PBEsol+DMFT at 600 K with a fixed double counting, paramagnetic run on Ti-Mn-Al compound Ti5Mn4Al [P4/m], double counting: fixed, bands: pbesol, kelvin: 600 finished: E_g (DMFT, paramagnetic) = 0.0 eV, effective mass enhancement from dynamical mean-field theory = 1.38, electronic specific heat coefficient γ per formula unit from dynamical mean-field theory = 39.7 mJ/(mol K²), largest long-time local moment (z component, paramagnetic DMFT) = 0.45 μ_B, maximum root-mean-square z component of the instantaneous local moment in DMFT = 1.96 μ_B
r²SCAN+DMFT at 300 K with a fixed double counting, paramagnetic run on manganese sulfide MnS2 [P42/nmc], double counting: fixed, bands: r2scan, kelvin: 300 finished: E_g (DMFT, paramagnetic) = 0.0 eV, largest long-time local moment (z component, paramagnetic DMFT) = 1.38 μ_B, maximum root-mean-square z component of the instantaneous local moment in DMFT = 2.50 μ_B [experiment: MnS2 (Pa-3): band gap 2.0 eV (approximate value quoted from Zhou et al.)]
PBEsol+DMFT at 600 K with a fixed double counting, paramagnetic run on copper tantalum nickel sulfide Cu2TaNiS4 [P-42m], double counting: fixed, bands: pbesol, kelvin: 600 finished: E_g (DMFT, paramagnetic) = 0.7 eV, largest long-time local moment (z component, paramagnetic DMFT) = 0.90 μ_B, maximum root-mean-square z component of the instantaneous local moment in DMFT = 1.08 μ_B
PBEsol+DMFT at 600 K with a fixed double counting, paramagnetic run on Ti2Mn3Si [R-3m], double counting: fixed, bands: pbesol, kelvin: 600 finished: E_g (DMFT, paramagnetic) = 0.0 eV, effective mass enhancement from dynamical mean-field theory = 1.80, electronic specific heat coefficient γ per formula unit from dynamical mean-field theory = 26.5 mJ/(mol K²), largest long-time local moment (z component, paramagnetic DMFT) = 0.78 μ_B, maximum root-mean-square z component of the instantaneous local moment in DMFT = 2.18 μ_B
PBEsol+DMFT at 600 K with a fixed double counting, paramagnetic run on Cr-Mn compound Cr2Mn [P-3m1], double counting: fixed, kelvin: 600 finished: E_g (DMFT, paramagnetic) = 0.0 eV, largest long-time local moment (z component, paramagnetic DMFT) = 2.30 μ_B, maximum root-mean-square z component of the instantaneous local moment in DMFT = 2.94 μ_B
PBEsol+DMFT at 600 K with a fixed double counting, paramagnetic run on Cr-Sn compound Cr5Sn [C2/m], double counting: fixed, bands: pbesol, kelvin: 600 finished: E_g (DMFT, paramagnetic) = 0.0 eV, effective mass enhancement from dynamical mean-field theory = 2.56, electronic specific heat coefficient γ per formula unit from dynamical mean-field theory = 39.1 mJ/(mol K²), largest long-time local moment (z component, paramagnetic DMFT) = 1.45 μ_B, maximum root-mean-square z component of the instantaneous local moment in DMFT = 2.66 μ_B
PBEsol+DMFT at 600 K with a fixed double counting, paramagnetic run on titanium vanadium manganese carbide Ti3VMn2C [Fd-3m], double counting: fixed, bands: pbesol, kelvin: 600 finished: E_g (DMFT, paramagnetic) = 0.0 eV, effective mass enhancement from dynamical mean-field theory = 1.30, electronic specific heat coefficient γ per formula unit from dynamical mean-field theory = 21.3 mJ/(mol K²), largest long-time local moment (z component, paramagnetic DMFT) = 0.45 μ_B, maximum root-mean-square z component of the instantaneous local moment in DMFT = 2.07 μ_B
PBEsol+DMFT at 600 K with a fixed double counting, paramagnetic run on cobalt nickel silicide CoNiSi [Pnma] finished: E_g (DMFT, paramagnetic) = 0.0 eV, effective mass enhancement from dynamical mean-field theory = 1.53, electronic specific heat coefficient γ per formula unit from dynamical mean-field theory = 9.5 mJ/(mol K²), maximum root-mean-square z component of the instantaneous local moment in DMFT = 1.40 μ_B, largest long-time local moment (z component, paramagnetic DMFT) = 0.29 μ_B
PBEsol+DMFT at 600 K with a fixed double counting, paramagnetic run on Ni-Mn-Ga compound Ni2MnGa [I4/mmm] finished: E_g (DMFT, paramagnetic) = 0.0 eV, maximum root-mean-square z component of the instantaneous local moment in DMFT = 3.63 μ_B, largest long-time local moment (z component, paramagnetic DMFT) = 3.46 μ_B [experiment: Ni2MnGa (phase not stated): band gap 0 eV (metallic, no gap)]
r²SCAN+DMFT at 600 K with a fixed double counting, paramagnetic run on Fe-Co-Sn compound Fe7Co8Sn [R-3m] finished: E_g (DMFT, paramagnetic) = 0.0 eV, maximum root-mean-square z component of the instantaneous local moment in DMFT = 2.73 μ_B, largest long-time local moment (z component, paramagnetic DMFT) = 2.51 μ_B
PBEsol+DMFT at 600 K with a fixed double counting, paramagnetic run on holmium ruthenium boride HoRuB2 [Pnma] (remark: 4f levels left out; 4f moments left out) finished: E_g (DMFT, paramagnetic) = 0.0 eV, effective mass enhancement from dynamical mean-field theory = 1.10, electronic specific heat coefficient γ per formula unit from dynamical mean-field theory = 6.6 mJ/(mol K²), DMFT instantaneous local magnetic moment = 1.54 μ_B, DMFT local moment m_loc on long timescales = 0.20 μ_B
r²SCAN+DMFT at 600 K with a fixed double counting, paramagnetic run on Sc-Mg-Mn compound Sc4MgMn [F-43m], double counting: fixed, bands: r2scan, kelvin: 600 finished: E_g (DMFT, paramagnetic) = 0.0 eV, largest long-time local moment (z component, paramagnetic DMFT) = 1.39 μ_B, maximum root-mean-square z component of the instantaneous local moment in DMFT = 2.44 μ_B
PBEsol+DMFT at 600 K with a fixed double counting, paramagnetic run on V-Mn-Fe compound V3Mn2Fe [P-3m1], double counting: fixed, bands: pbesol, kelvin: 600 finished: E_g (DMFT, paramagnetic) = 0.0 eV, effective mass enhancement from dynamical mean-field theory = 1.83, electronic specific heat coefficient γ per formula unit from dynamical mean-field theory = 41.9 mJ/(mol K²), largest long-time local moment (z component, paramagnetic DMFT) = 0.92 μ_B, maximum root-mean-square z component of the instantaneous local moment in DMFT = 2.00 μ_B
r²SCAN+DMFT at 600 K with a fixed double counting, paramagnetic run on Ti-Ta-Mn compound Ti4Ta7Mn [P4/mmm], double counting: fixed, bands: r2scan, kelvin: 600 finished: E_g (DMFT, paramagnetic) = 0.0 eV, effective mass enhancement from dynamical mean-field theory = 1.13, electronic specific heat coefficient γ per formula unit from dynamical mean-field theory = 42.7 mJ/(mol K²), largest long-time local moment (z component, paramagnetic DMFT) = 0.65 μ_B, maximum root-mean-square z component of the instantaneous local moment in DMFT = 2.11 μ_B
PBEsol+DMFT at 600 K with a fixed double counting, paramagnetic run on Co3Ga [Fm-3m], double counting: fixed, bands: pbesol, kelvin: 600 finished: E_g (DMFT, paramagnetic) = 0.0 eV, largest long-time local moment (z component, paramagnetic DMFT) = 1.68 μ_B, maximum root-mean-square z component of the instantaneous local moment in DMFT = 1.91 μ_B
r²SCAN+DMFT at 600 K with a fixed double counting, paramagnetic run on titanium manganese carbide Ti15MnC10 [R3m], double counting: fixed, bands: r2scan, kelvin: 600 finished: E_g (DMFT, paramagnetic) = 0.0 eV, effective mass enhancement from dynamical mean-field theory = 1.40, DMFT local moment m_loc on long timescales = 1.12 μ_B, DMFT instantaneous local magnetic moment = 2.35 μ_B
r²SCAN+DMFT at 600 K with a fixed double counting, paramagnetic run on Mn-Co-Ru compound Mn6CoRu [P4/mmm], double counting: fixed, bands: r2scan, kelvin: 600 finished: E_g (DMFT, paramagnetic) = 0.0 eV, largest long-time local moment (z component, paramagnetic DMFT) = 3.19 μ_B, maximum root-mean-square z component of the instantaneous local moment in DMFT = 3.45 μ_B
r²SCAN+DMFT at 600 K, paramagnetic run on Mg3V2O5 [C2/m], double counting: following, kelvin: 600 finished: E_g (DMFT, paramagnetic) = 3.2 eV, largest long-time local moment (z component, paramagnetic DMFT) = 2.90 μ_B, maximum root-mean-square z component of the instantaneous local moment in DMFT = 2.97 μ_B
r²SCAN+DMFT at 600 K with J = 0.41 eV and a fixed double counting, paramagnetic run on iron aluminum carbide Fe3AlC [R-3m], j: 0.41, double counting: fixed, bands: r2scan, kelvin: 600 finished: E_g (DMFT, paramagnetic) = 0.0 eV, effective mass enhancement from dynamical mean-field theory = 1.49, electronic specific heat coefficient γ per formula unit from dynamical mean-field theory = 16.5 mJ/(mol K²), largest long-time local moment (z component, paramagnetic DMFT) = 0.28 μ_B, maximum root-mean-square z component of the instantaneous local moment in DMFT = 1.61 μ_B
PBEsol+DMFT at 600 K with a fixed double counting, paramagnetic run on LaMnGa3 [Pm-3m], double counting: fixed, bands: pbesol, kelvin: 600 finished: E_g (DMFT, paramagnetic) = 0.0 eV, effective mass enhancement from dynamical mean-field theory = 1.60, electronic specific heat coefficient γ per formula unit from dynamical mean-field theory = 8.6 mJ/(mol K²), largest long-time local moment (z component, paramagnetic DMFT) = 0.79 μ_B, maximum root-mean-square z component of the instantaneous local moment in DMFT = 2.13 μ_B
r²SCAN+DMFT at 600 K with J = 1.1 eV, paramagnetic run on CoFe3N4 [P-43m], j: 1.1, double counting: following, bands: r2scan, kelvin: 600 finished: E_g (DMFT, paramagnetic) = 0.0 eV
PBEsol+DMFT at 600 K with a fixed double counting, paramagnetic run on niobium germanide Nb5Ge4 [Pnma] finished: E_g (DMFT, paramagnetic) = 0.0 eV, effective mass enhancement from dynamical mean-field theory = 1.11, electronic specific heat coefficient γ per formula unit from dynamical mean-field theory = 15.0 mJ/(mol K²), DMFT instantaneous local magnetic moment = 1.746 μ_B, DMFT local moment m_loc on long timescales = 0.11 μ_B
r²SCAN+DMFT at 600 K with U = 3.4 eV, paramagnetic run on potassium barium niobium oxide K3BaNb4O12 [Im-3m], u: 3.4, double counting: following, bands: r2scan, kelvin: 600 finished: E_g (DMFT, paramagnetic) = 0.0 eV, effective mass enhancement from dynamical mean-field theory = 1.10, electronic specific heat coefficient γ per formula unit from dynamical mean-field theory = 10.1 mJ/(mol K²), largest long-time local moment (z component, paramagnetic DMFT) = 0.08 μ_B, maximum root-mean-square z component of the instantaneous local moment in DMFT = 1.36 μ_B
PBEsol+DMFT at 600 K with a fixed double counting, paramagnetic run on NiPd2Cu [Fm-3m], double counting: fixed, bands: pbesol, kelvin: 600 finished: E_g (DMFT, paramagnetic) = 0.0 eV, largest long-time local moment (z component, paramagnetic DMFT) = 0.83 μ_B, maximum root-mean-square z component of the instantaneous local moment in DMFT = 1.07 μ_B
r²SCAN+DMFT at 600 K with a fixed double counting, paramagnetic run on Ti3TaFe2Ru6Ge4 [R-3m], double counting: fixed, bands: r2scan, kelvin: 600 finished: E_g (DMFT, paramagnetic) = 0.0 eV, largest long-time local moment (z component, paramagnetic DMFT) = 0.69 μ_B, maximum root-mean-square z component of the instantaneous local moment in DMFT = 1.74 μ_B
r²SCAN+DMFT at 600 K with U = 4 eV and a fixed double counting, paramagnetic run on Ni-Pd-Cu-Au compound Ni2Pd3Cu2Au [P-4m2], u: 4.0, double counting: fixed, bands: r2scan, kelvin: 600 finished: E_g (DMFT, paramagnetic) = 0.0 eV, largest long-time local moment (z component, paramagnetic DMFT) = 0.39 μ_B, maximum root-mean-square z component of the instantaneous local moment in DMFT = 1.03 μ_B